Simulation summary

| Compound | Symmetry | Case | Functional | Average volume per atom [A^3/atom] | experiment |
|---|---|---|---|---|---|
| In<sub>3</sub>Ga<sub>5</sub>P<sub>2</sub>As<sub>6</sub> | R3m, no. 160 | pressure: 1 GPa | r²SCANh+SOC | 23.7 | - |
| rubidium sodium gold oxide (RbNa<sub>2</sub>AuO<sub>2</sub>) | Pnnm, no. 58 | - | PET-OMat-S (machine-learned potential) | 19.8 | volume = 18.90 Å³/atom (diffraction) |
| AlGa3N2P2 | P3m1 | - | DFT-LDA | 15.3 | - |
| Ba3Zn4In2 | C2/m | - | r2SCAN meta-GGA | 29.8 | - |
| ordered Ge<sub>0.2</sub>Si<sub>0.8</sub> | I-4m2, no. 119 | - | GFN1-xTB (tight binding) | 22.4 | - |
| Sr<sub>2</sub>SiO<sub>4</sub> (distrontium silicate) | Fddd, no. 70 | - | DFT-LDA | 14.5 | - |
| C8O4Te2 | Pnnm | +2% biaxial strain in the (001) plane | r²SCAN+D3(BJ) | 16.7 | - |
| MgMnVF6 | P42nm | - | r²SCAN+U | 12.2 | - |
| copper manganese selenide (Cu<sub>4</sub>MnSe<sub>4</sub>) | I-42m, no. 121 | - | GGA-PBEsol | 18.7 | - |
| W-Al compound W<sub>2</sub>Al | I4/mmm, no. 139 | - | DFT-LDA | 15.1 | - |
| Cr-Au compound CrAu<sub>3</sub> | P6<sub>3</sub>/mmc, no. 194 | - | r2SCAN meta-GGA | 17.1 | - |
| F6NOSb | #205 | - | r²SCAN+rVV10 | 13.4 | - |
| radium beryllium hydride (RaBeH<sub>4</sub>) | Ama2, no. 40 | - | r2SCAN meta-GGA | 14.5 | - |
| iron cobalt silicide (Fe<sub>3</sub>Co<sub>4</sub>Si) | I4/mmm, no. 139 | - | PET-OMat-S (machine-learned potential) | 11.3 | - |
| cesium lithium manganese bromide (Cs<sub>2</sub>LiMnBr<sub>6</sub>) | P-3m1, no. 164 | - | r²SCAN+U+rVV10 | 30.6 | - |
| scandium gallium aluminum nitride (Sc<sub>2</sub>GaAlN<sub>4</sub>) | P4/mmm, no. 123 | pressure: 2.5 GPa | PET-MAD-S 1.6 (machine-learned potential) | 10.1 | - |
| MnAl | Pm-3m | -0.75% uniaxial strain along [111] | GGA-PBEsol | 12.3 | - |
| PdCu4Cd4In | R3m | - | r2SCAN meta-GGA | 16.1 | - |
| Cs3LiPu2Se6 | C2/m | - | r²SCAN+rVV10 | 32.2 | - |
| Zr-Hg compound Zr<sub>3</sub>Hg | Pm-3n, no. 223 | - | PET-OMAD-S (machine-learned potential) | 21.0 | volume = 21.48 Å³/atom (diffraction) |
| Y6As2Sb3Bi | C2/m | -1% biaxial strain in the (001) plane | GGA-PBEsol | 26.9 | - |
| AlBAs2 | P-4m2 | +0.75% biaxial strain in the (001) plane | optB88-vdW | 18.8 | - |
| potassium tin selenide (K<sub>2</sub>SnSe<sub>3</sub>) | P-1, no. 2 | -1.5% (001) biaxial strain | r2SCAN meta-GGA | 33.3 | - |
| Ni<sub>3</sub>GeS<sub>4</sub> | Pmm2, no. 25 | - | SevenNet-l3i5 (machine-learned potential) | 16.9 | - |
| ZnMoO<sub>4</sub> (zinc molybdenum oxide) | P-1, no. 2 | - | HSE06 hybrid DFT | 14.6 | volume = 14.27 Å³/atom (diffraction) |
| Pr-Cu-Al compound PrCuAl | P-62m, no. 189 | - | r2SCAN meta-GGA | 20.9 | - |
| BaZnGe | P63/mmc | - | r2SCAN meta-GGA | 27.6 | volume = 27.68 Å³/atom (diffraction) |
| Ba2Ca2O2SeTe | P3m1 | - | r²SCAN+D3(BJ) | 28.8 | - |
| C6Br2N4S2 | P21/c | at 6 GPa | rVV10 | 13.3 | - |
| Sr2Ag3InSb4 | P-4m2 | - | r²SCAN+rVV10 | 27.3 | - |
| CaB2C6 | Fmm2 | - | r2SCAN meta-GGA | 11.4 | - |
| strontium magnesium neptunium oxide (Sr<sub>2</sub>MgNpO<sub>6</sub>) | P2<sub>1</sub>/c, no. 14 | - | r²SCAN+U | 13.6 | - |